Experimental results

Li4TeO5 (P-1, Z = 2, diffraction) by measurement -> volume of the unit cell 182 Å³